First-principles data

| compound | symmetry | system | experimental value | theory | remark | result |
|---|---|---|---|---|---|---|
| monoclinic In3AlN4 | Cm | conduction electrons | - | r²SCAN with spin–orbit coupling | The undoped crystal's own electrons and holes change the coefficient by 10 μV/K or more up to 10¹⁸ per cm³ at 900 K, and the second set's often at heavier doping and lower temperature too. Those values hang on the gap, and on giving electrons and holes the same relaxation time. r2SCAN usually makes a gap too narrow. HSE06 gives these bands a gap of 1.42 eV | absolute Seebeck coefficient S(T = 900 K) at doping level N = 1e+18 cm⁻³ -341 μV/K; absolute Seebeck coefficient S(T = 900 K) at doping level N = 1e+19 cm⁻³ -184 μV/K; absolute Seebeck coefficient S(T = 900 K) at doping level N = 1e+20 cm⁻³ -68 μV/K |
| orthorhombic ZrGeTe4 | Cmc2_1 | - | optical gap = 0.5 eV (roughly, an indirect gap, at room temperature, from a Tauc plot, on bulk flakes) | revPBE+D3 | - | calculated E_gap 0.08 eV |
| Ba2HfSe2S2 | I4/mmm | N on Se's site | - | r²SCAN+rVV10 with HSE06 band edges | further charges may be stable | zero-phonon energy for electron capture at a centre of charge 0 0.84 eV; reorganization energy for electron capture by the q = 0 defect 0.42 eV; mean phonon energy of the q → q − 1 electron-capture transition with q = 0 22 meV; lower limit of the Huang-Rhys parameter for electron capture at q = 0 18.9; classical ΔE_b for nonradiative electron capture at charge 0 0.10 eV; emission peak energy for radiative electron capture in charge state 0 0.42 eV |
| rhombohedral AuIn2S | R-3m | - | - | r2SCAN meta-GGA | - | 450 nm reflectance 55 %; 550 nm reflectance 59 %; 633 nm reflectance 63 %; 650 nm reflectance 64 % |